Calculated properties

[PBEsol] B2 CuPd (space group Pm-3m), Co_Cu defect, substitution level 1/16: a-axis length = 2.961 Å, average bond length at the dopant site (8 nearest neighbors) = 2.548 Å, lattice volume change on a per-atom basis = -0.127 %
[PBEsol] aluminium arsenide, pressure: 3 GPa: a-axis length = 5.609 Å, volumetric mass density = 3.835 g/cm³, average nearest-neighbor distance = 2.429 Å, min. As–1NN distance = 2.429 Å, longest As–neighbour distance in the first coordination sphere = 2.429 Å, volumetric strain = -3.752 %; vs experimental value: AlAs (F-43m) at ambient pressure: density 3.79 g/cm³ (298 K); AlAs (cubic, F-43m) at ambient pressure: a = 5.66 Å (single crystal, 300 K)
[PBEsol] Cs3RbBr2I2 (space group R-3m), S substituting for I, 1 in 8: a-axis length = 5.123 Å, c = 51.05 Å, average bond length at the dopant site (6 nearest neighbors) = 3.618 Å, lattice volume change on a per-atom basis = -1.488 %
[PBEsol] B20 osmium monosilicide: a-axis length = 4.743 Å, volumetric mass density = 13.59 g/cm³, average nearest-neighbor distance = 2.381 Å; vs experimental value: a = 4.729 Å (diffraction), density 13.704 g/cm³ (X-ray)
[PBEsol] SrAuSi3 (strontium gold silicide) (space group I4mm), Ag_Au defect, substitution level 1/5: a-axis length = 4.384 Å, c = 9.923 Å, average bond length at the dopant site (5 nearest neighbors) = 2.529 Å, lattice volume change on a per-atom basis = 0.241 %
[PBEsol] KYS2 (space group R-3m), at 4 GPa: a-axis length = 3.905 Å, c = 21.10 Å, volumetric mass density = 3.434 g/cm³, average nearest-neighbor distance = 2.782 Å, min. S–1NN distance = 2.695 Å, longest S–neighbour distance in the first coordination sphere = 2.695 Å; vs experimental value: KYS2 (α-NaFeO2 type, R-3m) at ambient pressure: a = 4.022 Å (X-ray diffraction)
[PBEsol] Ca3NSb (space group Pm-3m): a-axis length = 4.810 Å, volumetric mass density = 3.819 g/cm³, average nearest-neighbor distance = 2.604 Å; vs experimental value: a = 4.854 Å (cubic antiperovskite)
[PBEsol] GaAlN2 (gallium aluminum nitride) (space group R3m): a-axis length = 3.140 Å, c = 15.38 Å, volumetric mass density = 4.730 g/cm³, average nearest-neighbor distance = 1.906 Å
[PBEsol] zinc(II) oxide: a-axis length = 3.238 Å, c = 5.225 Å, volumetric mass density = 5.698 g/cm³, average nearest-neighbor distance = 1.973 Å, minimum nearest-neighbour distance for Zn = 1.973 Å; vs experimental value: a = 3.25, c = 5.21 Å (wurtzite, 300 K), density 5.68 g/cm³ (hexagonal (6mm), single crystal)
[PBEsol] K2S (space group Fm-3m), at 8 GPa: a-axis length = 6.766 Å, volumetric mass density = 2.364 g/cm³, average nearest-neighbor distance = 2.930 Å, min. K–1NN distance = 2.930 Å, longest K–neighbour distance in the first coordination sphere = 2.930 Å, volumetric strain = -20.73 %; vs experimental value: K2S (C1 (antifluorite), Fm-3m) at ambient pressure: density 1.805 g/cm³; K2S (fluorite, Fm-3m) at ambient pressure: a = 7.39 Å (X-ray diffraction)
[PBEsol] PdNi4 intermetallic (space group R-3m), spin-restricted: a-axis length = 2.546 Å, volumetric mass density = 9.997 g/cm³, average nearest-neighbor distance = 2.445 Å
[PBEsol] TiW3Al2C2 (titanium tungsten aluminum carbide) (space group P3m1): a-axis length = 2.988 Å, c = 13.54 Å, volumetric mass density = 10.74 g/cm³, average nearest-neighbor distance = 2.265 Å